DFT results

| Crystal | Space group | Case | expt. | Theory | Remark | Result |
|---|---|---|---|---|---|---|
| rock-salt NaBr | Fm-3m | +1% biaxial strain in the (111) plane | - | DFT (PBEsol) | - | strain energy Es 0.281 meV/atom; avg. in-plane stress (+ = tension) 0.343 GPa |
| CaICl3 | P2/m, #10 | - | - | r2SCAN+rVV10 | - | magnetic moment 0.00 μB per atom |
| perovskite InBiO3 | Pna2_1, #33 | - | - | r2SCAN meta-GGA | - | magnetic moment 0.00 μB per atom |
| VLiO2F2 | P2_1/c, #14 | - | - | r2SCAN meta-GGA | - | magnetic moment 0.00 μB per atom |
| ZrLu2SrO6 | R3, #146 | - | - | r2SCAN meta-GGA | - | calculated Eg 4.99 eV |
| VBaKO4 | Pnma, #62 | - | - | r2SCAN meta-GGA | - | enthalpy of formation -2.88 eV atom⁻¹ |
| GaO | Cmc2_1, #36 | - | - | HSE06 hybrid DFT | - | calculated direct band gap 2.96 eV |
| Al2PSb | R3m, #160 | (11-20) facet, 14.4 Å film | - | r2SCAN+D3(BJ) | - | calculated direct gap Eg,dir 1.223 eV |
| SnGaLiF6 | Cm, #8 | - | - | r2SCAN meta-GGA | - | density 4.24 g/cm³; E_coh 4.20 eV atom⁻¹ |
| Pd2CsAs2 | P4/mmm, #123 | - | - | r2SCAN meta-GGA | - | density 6.35 g/cm³; formation energy ΔEcp relative to the most competing phases 125 meV/atom; E_coh 3.37 eV atom⁻¹; total DOS at the Fermi energy 0.82 per eV per atom |
| ZrHfO4 | P2_1/m, #11 | (001) facet, 21.4 Å film | - | HSE06@PBE | doubtful: the cells may differ in a second way, such as a distortion that only some of them made, so their differences needn't come from the stated change | calculated Eg 5.51 eV |
| ZnBa2N2 | I4/mmm, #139 | - | - | r2SCAN meta-GGA | - | density 5.43 g/cm³; formation energy ΔEcp relative to the most competing phases -68 meV/atom; E_coh 3.64 eV atom⁻¹ |
| Heusler LiAg2Sn | Fm-3m | - | volume 17.90 Å³/atom (293 K, diffraction) | rev-vdW-DF2 | - | cell volume per atom 19.0 Å³ per atom |
| MgBaS4 | P4/nbm, #125 | - | - | r2SCAN meta-GGA | - | cell volume per atom 22.1 Å³ per atom |
| stishovite (SiO2) | P4_2/mnm, #136 | - | volume 7.75 Å³/atom (diffraction) | PBE+D3 | - | cell volume per atom 7.9 Å³ per atom |
| argutite (GeO2) | - | - | C33 599.4 GPa (single crystal, ultrasonics), C44 161.5 GPa (rutile structure, 298 K), Poisson's ratio 0.26 (tetragonal, isotropic average), longitudinal speed of sound 8.56 km/s (rutile, 298 K), transverse speed of sound 4.9 km/s (rutile, 298 K), Debye temperature 870 K (tetragonal) | DFT (PBEsol) | - | stiffness matrix element C33 534.6 GPa; stiffness matrix element C44 140.9 GPa; Hill-averaged Poisson ratio 0.260; isotropic aggregate VP 8.112 km/s; isotropic aggregate VS 4.622 km/s; Debye temperature from elastic constants 723.7 K |
| TaAlO4 | C2/m, #12 | -1.2% biaxial strain in the (001) plane | unstrained TaAlO4 (C2/m): volume 11.73 Å³/atom (diffraction) | DFT (PBEsol) | - | cell volume per atom 11.6 Å³ per atom |
| Cd4SeS3 | P-43m, #215 | - | - | DFT (PBEsol) | - | density 5.060 g/cm³; average distance from each atom to its closest neighbor 2.544 Å; lattice parameter a 5.897 Å; mean separation ⟨d⟩ between sulfur and its 4 closest neighbors 2.533 Å; mean separation ⟨d⟩ between selenium and its 4 closest neighbors 2.615 Å |
| CoNiSi2Ge2 | R3m | 2 + 2 superlattice | - | DFT (PBEsol) | - | enthalpy of formation -0.37 eV atom⁻¹ |
| K2HgSiS4 | I-4 | gap: HSE06, wavelength: 1064, thickness: 500 | - | PBE with independent particles and HSE06's gap, at long wavelengths | - | zero-frequency IPA refractive index n(0) 2.19; static birefringence Δn (IPA) 0.144 |
| RbTlBr3 | C2/m | - | - | r2SCAN+rVV10 | - | density 5.29 g/cm³; formation energy ΔEcp relative to the most competing phases 58 meV/atom; E_coh 2.73 eV atom⁻¹ |
| NaPd | Fd-3m | - | - | r2SCAN meta-GGA | doubtful | electron-phonon coupling constant λ 0.199; electron mean free path at 300 K 14.13 nm |
| Tl2WO4 | P-3m1 | - | Tl2WO4 (phase not stated): formation enthalpy -1159 kJ/mol (298 K) | r2SCAN+rVV10 | - | enthalpy of formation -1.75 eV atom⁻¹ |
| InLi3Cs2O4 | Ccce, #68 | - | - | r2SCAN meta-GGA | - | cell volume per atom 16.1 Å³ per atom |
| PdCaH | P4/mmm, #123 | - | - | r2SCAN meta-GGA | - | calculated Eg 0.00 eV |
| Cd2GeSe4 | I-4, #82 | - | - | r2SCAN+rVV10 | - | cell volume per atom 26.4 Å³ per atom |
| Ag3In2BiO6 | C2/m | (010) surface, 5.1 Å film | - | PBEsol0 | - | surface electron affinity (EA) 2.94 eV |
| Ga3CaSr2Ge3H3 | R3, #146 | - | - | DFT (PBE) | - | calculated direct gap Eg,dir 0.445 eV |
| PrAsTe | Pnma, #62 | - | - | DFT (PBE) | 4f moments left out | magnetic moment 0.00 μB per atom |
| Ru2AcP2 | I4/mmm, #139 | - | - | r2SCAN meta-GGA | - | density 8.67 g/cm³; formation energy ΔEcp relative to the most competing phases -131 meV/atom; E_coh 5.70 eV atom⁻¹; total DOS at the Fermi energy 0.57 per eV per atom |
| W2SnPbO8 | C2, #5 | - | - | r2SCAN+rVV10 | - | magnetic moment 0.00 μB per atom |
| Al2YLaO6 | Imm2, #44 | - | - | r2SCAN meta-GGA | - | bulk elastic modulus 204 GPa |